At the r²SCAN level, the Ba-Pd-Zn compound Ba₅Pd₂Zn₅ (space group C2/m) shows a bare conduction-electron plasma energy E_p of 2.86 eV, a minimum Drude plasma frequency over polarization directions of 2.59 eV, a lowest plasmon energy of 7.09 eV, a −ε_1/ε_2 at 633 nm of 0.84, a solar absorptance α_s (opaque) of 39 % and a visible light transmittance of a 10 nm film of 46 %.
According to r²SCAN, CrMn₄Cu₂Al₅Si₆ (space group R3̄m) (remark: the magnetic order is undecided) has a largest local moment of 2.95 μ_B, a magnetization of 0.00 T, a Fermi-level spin polarization magnitude of 0.00 % and a min(E_non-FM) − E_FM of -11 meV per magnetic atom.
When CoSe2 (Pa-3) is measured, the Debye temperature is 345 K (calorimetric, low-temperature specific heat). At the r2SCANh level, cubic cobalt diselenide shows a θ_Debye of 279 K.
At the r2SCAN shifted to the HSE06 gap + spin-orbit coupling level, Tl₂YBiS₄ (thallium yttrium bismuth sulfide) (space group P2/m) shows a calculated absorption threshold measured from the band-gap energy of 0.41 eV, a direct absorption onset at α = 10 μm⁻¹ of 2.02 eV, a direct optical absorption coefficient α at λ = 589 nm of 13 per μm and an ideal solar conversion efficiency of a 0.5 micron thick PV cell without phonon-assisted absorption of 19.1 %.
According to HSE06, K2I4O11 (space group C2/c) has an average volume per atom of 22 Å^3/atom.
At the r²SCAN level, Sr₃GaAlSi₂ (strontium gallium aluminum silicide) (space group Imm2) shows a formation energy per atom of -0.5 eV per atom.
According to LAK, Ti₂Hf₂O₇ (titanium hafnium oxide) (space group C2/m) has a magnetization M of 0.2 μB/atom.
At the PBEsol level, the La-Zn-Ga compound LaZnGa₂ (space group P4/mmm) (remark: without LO-TO splitting) shows a maximum zone-center phonon frequency (no LO-TO splitting) of 173 cm^-1.
According to r²SCAN, Hf₂InS (hafnium indium sulfide) (space group R3m) (cell parameters taken from Ti₂InS) has a basal-plane ρλ of 12.17 10⁻¹⁶ Ω m² and a ρλ figure of merit for c-axis transport of 45.81 10⁻¹⁶ Ω m².
According to r2SCAN+rVV10, TlBr(110) [Pm3̄m] with a CoSi₂(111) [Fm3̄m] overlayer has a closest atomic contact across the interface of 2.46 Å and an interface dipole potential step ΔV of 0.456 eV.
According to r2SCAN+rVV10, amorphous AsTeSe (atomic ratio As:Te:Se = 13:63:24) (remark: a learned potential made the glass) has a density ρ of 5.34 g/cc.
At the r²SCAN level, the Cu-Sn compound Cu₅Sn (space group R32) (strained +1.5% in shear between [11̄00] and [0001]) shows an average DOS within approximately ±0.2 eV of the Fermi level of 0.271 states/eV per atom, an E_strain of 0.454 meV/atom and a shear stress σ_s of 0.752 GPa.
In experiments on SrAg (orthorhombic, Pnma), the density is 5.13 g/cm³ (X-ray diffraction). According to r²SCAN, SrAg (space group Cmcm) has a shear modulus G of 14.6 GPa, a Young's modulus E of 37.7 GPa, a Poisson coefficient of 0.29, a density ρ of 5.13 g/cc, a bulk modulus of 30.0 GPa and a universal anisotropy index A^U of 0.28.
At the HSE06 level, calcium pyroborate (103̄) (space group P2₁/c) (O (out of CaBO₄) termination above CaBO₃ (out of CaBO₄) and CaBO, from the bulk band edges) shows a surface ionization energy of 6.9 eV.
At the r2SCANh level, sodium hexafluorotantalate (space group P4₂/mcm) (strained +6.75% in shear between [001] and [110]) shows a calculated min. direct gap of 7.948 eV.
According to r2SCAN+rVV10 with HSE06 band edges, Ag_{Zn} in AgZnInSe₃ (silver zinc indium selenide) (space group Cm) (at the defect's most favorable μ limit) has an E_form (E_F at midgap) of 0.25 eV.
At the r²SCAN level, Sr2Pd5Au12 (space group R-3m) shows a DOS at E_F of 0.31 per eV per atom.
According to r2SCAN+rVV10, WSe₂ monolayer with an Al₂O₃(100) [C2/m] overlayer (remark: this method missed its lab check) has an ion-clamped dielectric constant of the film perpendicular to its plane of 3.02.
At the r²SCAN level, the Ti-V-Sn compound TiV₂Sn (space group P4₂/mmc) shows a density of states at the Fermi level with spin-orbit coupling of 0.66 per eV per atom.
At the r²SCAN level, TlCuTcF₆ (thallium copper technetium fluoride) (space group P312) shows a ΔE to next VB (same spin) of 0.00 eV and an energy separation between the spin-up and spin-down valence-band maxima of 0.22 eV.
At the r2SCAN+D3(BJ)-ATM level, Br substituting for S (site 1 of 7) in In8SeS7 (space group Pm) (1 in 14) shows a calculated widest DOS gap near the Fermi level E_F of 0.880 eV and a calculated HOMO-LUMO gap of 0.000 eV.
According to r²SCAN, Sr₂HoBiO₆ (strontium holmium bismuth oxide) (space group P2₁/c) has a formation energy per atom of -2.7 eV per atom.
At the r²SCAN level, the Fe-Ni compound Fe₃Ni (space group Pm3̄n) shows a magnetic moment at the Fe site of 2.88 μ_B and a magnetic moment at the Ni site of 0.87 μ_B.
According to r²SCAN, NaLiTeS₃ (space group P2₁/m) has a formation energy relative to the convex hull of 73 meV/atom, a cohesion energy of 3.03 eV per atom, a density ρ of 3.13 g/cc and a heat of formation with spin-orbit effects included of -0.726 eV per atom.
In the lab, LiInS2 (Pna21) shows a band gap of 3.56 eV (298 K). At the r²SCAN level, chalcopyrite lithium thioindate shows a calculated electronic band gap of 2.7 eV.
At the r2SCAN+D4 level, gadolinium monosilicide (space group Pnma) shows a formation energy per atom of -0.9 eV per atom.
According to r²SCAN, HfCoRuGa (space group F-43m) has an imaginary dielectric function ε_2 (interband only) at 3 eV of 19 and an imaginary dielectric function ε_2 (interband only) at 5 eV of 17.
At the r2SCAN with HSE06 band edges level, V_{Si} in K₆Si₂O₇ (space group P2₁/c) (at the defect's most favorable μ limit) shows a charge-state +2 formation energy (E_F at the VB maximum) of 1.49 eV, a charge-state +1 formation energy (E_F at the VB maximum) of 1.53 eV, a charge-state 0 formation energy (E_F at the VB maximum) of 2.97 eV, a charge-state -1 formation energy (E_F at the VB maximum) of 5.98 eV, a charge-state -2 formation energy (E_F at the VB maximum) of 9.37 eV and a charge-state -3 formation energy (E_F at the VB maximum) of 13.68 eV.
At the r2SCAN+rVV10 level, Lu2CdSe4 (space group Fd-3m) shows a highest phonon frequency ω_max of 223 cm^-1, a highest Γ-point LO phonon wavenumber of 223 cm^-1, a mean phonon frequency of 126 cm^-1, a θ_D (from mean phonon frequency) of 242 K, a maximum phonon gap of 18 cm^-1 and a zero-point energy of 23.5 meV/atom.
According to r2SCAN+U, Gd₅V₂O₁₂ (gadolinium vanadium oxide) (space group C2) has an electron mass parallel to the b-axis of 2.9 m_e and a m_e* at 26° from c of 40 m_e.
According to r2SCAN+rVV10, BaZnSb₂ (barium zinc antimonide) (space group I4/mmm) has a mean imaginary part of the interband dielectric function from 800 to 2500 nm of 7.7.
In the lab, ZrMo2O8 (Pmn21) shows a volume of 17.87 Å³/atom (diffraction). According to r²SCAN, ZrMo2O8 (space group Pmn21) has an average volume per atom of 18 Å^3/atom.